{"compound": "Sb2Te5", "space_group": "C2/m", "method": "HSE06+SOC", "undoped Seebeck coefficient (best conducting, 300 K) [μV/K]": -323, "undoped Seebeck coefficient (best conducting, 600 K) [μV/K]": -194, "undoped Seebeck coefficient (best conducting, 900 K) [μV/K]": -136, "undoped Seebeck coefficient (second, 600 K) [μV/K]": -96, "undoped Seebeck coefficient (second, 900 K) [μV/K]": -79}
{"compound": "Ba2MgIr2Ga", "space_group": "Ibam", "method": "r2SCAN", "plasma frequency [eV]": 2.73, "rms Fermi velocity [×10⁵ m/s]": 4.51, "resistivity times mean free path [×10⁻¹⁶ Ω m²]": 33.8, "lowest plasma frequency [eV]": 1.45, "highest plasma frequency [eV]": 3.42, "resistivity times mean free path along best axis [×10⁻¹⁶ Ω m²]": 23.4}
{"compound": "Ag2BaSiTe2Se2", "space_group": "C2", "method": "r2SCAN+rVV10", "bulk modulus [GPa]": 33}
{"compound": "PaNiZn2O6", "space_group": "C2/c", "method": "r2SCAN+U", "sizes of spin moments (with spin-orbit coupling, Ni) [μB]": 1.15, "net spin moment (with spin-orbit coupling) [μB per formula unit]": 1.02}
{"compound": "GaRhFeTa", "space_group": "F-43m", "method": "r2SCAN+SOC", "orbital moments (spins along c, Fe) [μB]": 0.047, "orbital moments (spins along a, Fe) [μB]": 0.043}
{"compound": "In2AlGaB2N6", "space_group": "P1", "system": "at 1.5 GPa", "method": "r2SCAN", "lowest optical phonon at the zone centre (negative if imaginary) [cm⁻¹]": 118.3, "mean electronic relative permittivity": 5.391, "long-wavelength refractive index (mean over directions)": 2.322}
{"compound": "In2YSbTe6", "space_group": "Pm", "method": "rVV10", "formation energy [eV/atom]": -0.47}
{"compound": "C24H32Cl4N8O2Pt", "space_group": "P-1", "method": "r2SCAN+rVV10", "energy above hull [meV/atom]": 295, "cohesive energy [eV/atom]": 4.56, "density [g/cm³]": 1.78, "formation energy with spin-orbit coupling [eV/atom]": -0.118}
{"compound": "melt-quenched amorphous (ZnO)0.611(In2O3)0.198(MgO)0.192", "method": "r2SCAN+rVV10", "remark": "a learned potential made the glass; this method failed its lab check; its conductivities tend to be low", "Allen-Feldman thermal conductivity (100 K) [W/(m K)]": 0.435, "Allen-Feldman thermal conductivity (150 K) [W/(m K)]": 0.568, "Allen-Feldman thermal conductivity (200 K) [W/(m K)]": 0.659, "Allen-Feldman thermal conductivity (250 K) [W/(m K)]": 0.721, "Allen-Feldman thermal conductivity (400 K) [W/(m K)]": 0.814, "Allen-Feldman thermal conductivity (500 K) [W/(m K)]": 0.841}
{"compound": "RuCuSrGe2", "space_group": "I-4m2", "method": "HSE06", "bulk modulus [GPa]": 63}
{"compound": "SrInGe", "space_group": "P63/mmc", "method": "r2SCAN", "remark": "metallic, and in good metals electrons carry most of the heat", "bulk over shear modulus": 1.54, "longitudinal sound speed [km/s]": 3.82, "transverse sound speed [km/s]": 2.25, "mean sound speed [km/s]": 2.50, "Debye temperature [K]": 244, "minimum lattice thermal conductivity [W/(m K)]": 0.50}
{"compound": "In4TeSeS2", "space_group": "P1", "system": "Cm-ordered, unlike-pair fraction 50%", "method": "rev-vdW-DF2", "volume [Å³/atom]": 30.1}
{"compound": "V6Ni6O19Cl2", "space_group": "P1", "system": "middle pair", "method": "r2SCAN", "remark": "doubtful", "shortest distance between the two Cl atoms [Å]": 3.519}
{"compound": "Ga3Y4Mg", "space_group": "P4/mmm", "method": "r2SCAN+SOC", "density of states within about 0.4 eV of the Fermi level [states/eV per atom]": 0.511}
{"compound": "Pb2Mg4SSe5", "space_group": "P3m1", "method": "PET-OMat-S (machine-learned potential)", "formation energy [eV/atom]": -0.96}
{"compound": "SrAl2O4 (strontium monoaluminate)", "space_group": "P21", "experimental value": "band gap 6.5 eV, optical gap 6.5 eV (onset of fundamental absorption in VUV spectra)", "method": "HSE06", "calculated least direct gap [eV]": 6.04, "calculated band gap with spin-orbit coupling [eV]": 5.95}
{"compound": "AlFeCo2", "space_group": "Fm-3m", "system": "(110) in-plane biaxial strain of +2.4%, no out-of-plane cell relaxation", "method": "PBEsol+DMFT", "largest lasting moment of a d shell in the paramagnet [μB]": 2.580, "largest instantaneous moment of a d shell [μB]": 2.788}
{"compound": "InScO3", "space_group": "P63/mmc", "system": "T = 300 K", "method": "r2SCAN", "frequency below which heat is carried in 100 nm grains (50%) [cm-1]": 144, "frequency below which heat is carried in 100 nm grains (90%) [cm-1]": 316}
{"compound": "In3YS6", "space_group": "P21/m", "system": "T = 300 K", "method": "r2SCAN", "lattice thermal conductivity [W/(m K)]": 1.6, "isotopically pure lattice thermal conductivity [W/(m K)]": 1.6, "lattice thermal conductivity in 100 nm grains [W/(m K)]": 1.2, "lattice thermal diffusivity [mm²/s]": 0.91, "isochoric heat capacity [MJ/(m³ K)]": 1.76, "heat capacity weighted anharmonic linewidth percent of frequency": 3.6}
{"compound": "GaAgY2", "space_group": "Amm2", "method": "r2SCAN", "absorption of a small sphere in water (400 to 700 nm) [μm²/μm³]": 27, "absorption of a small sphere in water (700 to 1350 nm) [μm²/μm³]": 5.9}
{"compound": "Bi3In4SbS12", "space_group": "Pm", "method": "HSE06", "calculated band gap [eV]": 2.20}
{"compound": "Np2K2Se5", "space_group": "Cmce", "method": "r2SCAN+rVV10", "magnetisation [T]": 0.28}
{"compound": "Zn4Pb4Se2Te3S3", "space_group": "Pm", "method": "PET-OMAD-S (machine-learned potential)", "remark": "doubtful: the cells may differ in a second way, such as a distortion that only some of them made, so their differences needn't come from the stated change", "volume [Å³/atom]": 26.2}
{"compound": "Sc3Tb2S7", "space_group": "C2/m", "method": "r2SCAN", "volume [Å³/atom]": 20.5}
{"compound": "melt-quenched amorphous (ZnO)0.722(Ga2O3)0.111(GeO2)0.167", "method": "r2SCAN+rVV10", "remark": "a learned potential made the glass", "density [g/cm³]": 5.30}
{"compound": "CdMgO2", "space_group": "R3m", "system": "substitutional Al impurity at the Mg site", "method": "HSE06", "transition level above valence band (+1/0) [eV]": 2.11, "transition level below conduction band (+1/0) [eV]": 0.06}
{"compound": "rock-salt rubidium chloride", "space_group": "Fm-3m", "experimental value": "formation enthalpy -435.4 kJ/mol (B1, 298.15 K)", "method": "PBE+D3", "formation energy [eV/atom]": -2.10}
{"compound": "Y2BaK7B15O30", "space_group": "R32", "system": "vacancy on the O sublattice, 18f site at (0.01, 0.82, 0.08), most favorable growth conditions for the defect", "method": "r2SCAN with HSE06 band edges", "remark": "further charges may be stable", "formation energy with Fermi level in mid gap [eV]": 1.34}
{"compound": "Zn2Ni2NbTi", "space_group": "P-3m1", "method": "r2SCAN", "resistivity at 300 K [μΩ cm]": 19.0}
{"compound": "KB6 (potassium hexaboride)", "space_group": "Pm-3m", "method": "r2SCAN", "interband ε2 (0.5 eV)": 15, "interband ε2 (0.75 eV)": 12, "interband ε2 (1 eV)": 4.2, "interband ε2 (1.25 eV)": 2.1, "interband ε2 (1.5 eV)": 1.0, "interband ε2 (2 eV)": 0.17}
{"compound": "2H-tungsten(IV) sulfide", "system": "substitutional O impurity at the S site, growth conditions giving the lowest defect formation energy", "method": "r2SCAN+rVV10 with HSE06 band edges", "formation energy with Fermi level at valence band top (charge 0) [eV]": 0.46}
{"compound": "OsBeCaO5", "space_group": "C2/c", "method": "r2SCAN", "mean Bader charge (Ca) [e]": 1.63, "mean Bader charge (Be) [e]": 1.76, "mean Bader charge (Os) [e]": 2.61, "mean Bader charge (O) [e]": -1.20}